| Formula | Space group | Case | Theory | Bulk modulus [GPa] | lab value |
|---|---|---|---|---|---|
| orthorhombic intermetallic FeCo2Pd3 | #65 | - | DFT-r2SCAN | 179 | - |
| tetragonal magnesium cadmium zinc oxide (Mg2CdZnO4) | #121 | - | DFT-r2SCAN | 125 | - |
| rhombohedral K6Na2MnW6O24·12H2O | #166 | - | r²SCAN+U | 37 | - |
| zinc-blende SrO | #216 | - | r²SCAN+rVV10 | 67 | SrO (Fm-3m): bulk modulus = 91.2 GPa (adiabatic) |
| hexagonal Ti2Ta2V6GaAl3C6 | #187 | - | DFT-r2SCAN | 197 | - |
| monoclinic ZnVO(SeO3)2 | #14 | - | r²SCAN+U | 39 | - |
| trigonal PbTiTeO6 | #149 | - | DFT-PBEsol | 101 | - |
| Zr2GeS5Te | Cm | - | rVV10 | 29 | - |
| triclinic nickel indium selenide (NiIn2Se4) | #1 | - | r²SCAN+rVV10 | 38 | - |
| Cs2TiCl4Br2 | C2/m | - | PET-OMAD-S (machine-learned potential) | 11 | - |
| orthorhombic intermetallic YCu2ZnGa | #44 | - | DFT-r2SCAN | 97 | - |
| orthorhombic thorium iron aluminum carbide (ThFe2AlC) | #63 | - | DFT-r2SCAN | 129 | - |
| monoclinic C7H5CdN3S2 | #14 | - | r²SCAN+rVV10 | 16 | - |
| Ag3AuSe2 | R32 | - | DFT-PBEsol | 70 | - |
| tetragonal intermetallic Y2CuAl | #123 | - | DFT-HSE06 | 66 | - |
| cubic perovskite BaBiO3 | - | at a pressure of 2 GPa | PET-OMAD-S (machine-learned potential) | 122 | BaBiO3 (C2/m): bulk modulus = 157 GPa (high-pressure X-ray diffraction) |
| MgB2Te4 | I4/m | - | DFT-PBEsol | 28 | - |
| Cd2Ta2O7 | Fd-3m | - | DFT-r2SCAN | 174 | - |
| BaLaON | Pca21 | - | DFT-r2SCAN | 65 | - |
| rhombohedral zirconium nitride (Zr3N4) | #160 | - | DFT-PBEsol | 213 | Zr3N4 (cubic (c-Zr3N4), I-43d): bulk modulus = 219 GPa |
| Nb3VCr2Co2 | Cmmm | - | PET-OMat-S (machine-learned potential) | 200 | - |
| λ-MnO2 | - | - | r²SCAN+U | 112 | MnO2 (pyrolusite, P42/mnm): bulk modulus = 260 GPa (isothermal) |
| tetragonal intermetallic Ta3Fe2 | #139 | - | PET-OMat-S (machine-learned potential) | 195 | - |
| B1 AlN | - | - | DFT-r2SCAN | 276 | bulk modulus = 295 GPa (powder, diamond anvil cell equation of state) |